Computed values

orthorhombic HfPt2Si in Cmcm; DFT-r2SCAN; energy of formation -1.09 eV/atom
Zn3FeInO6 in R3m; r²SCAN+U; energy above hull 10 meV/atom; density 5.88 g/cm³
tetragonal Ga3Pd4Sr2Sb in P-4m2; DFT-r2SCAN; shear modulus 24.1 GPa; Young's modulus 66.2 GPa; Poisson ratio 0.37; density 7.45 g/cm³; hydrostatic bulk modulus 85.6 GPa; universal anisotropy index 0.68
rhombohedral PtPd2Ba in R-3m; DFT-r2SCAN; states at the Fermi level 0.68 per eV per atom
orthorhombic IrRhMgS4 in Imma; DFT-r2SCAN; volume 18.6 Å³/atom
cubic Laves phase Cr2Zr; MACE-MPA-0 (machine-learned potential); volume 15.4 Å³/atom; vs expt.: volume 15.65 Å³/atom (diffraction)
elpasolite (dipotassium sodium aluminum hexafluoride); DFT-r2SCAN; mean phonon frequency (K) 126 cm-1; mean phonon frequency (Na) 238 cm-1; mean phonon frequency (Al) 467 cm-1; mean phonon frequency (F) 292 cm-1
cubic AlAcO3 in Pm-3m; r²SCAN, at 300 K with vibrations; volume at 300 K with vibrations by r2SCAN 11.67 Å³ per atom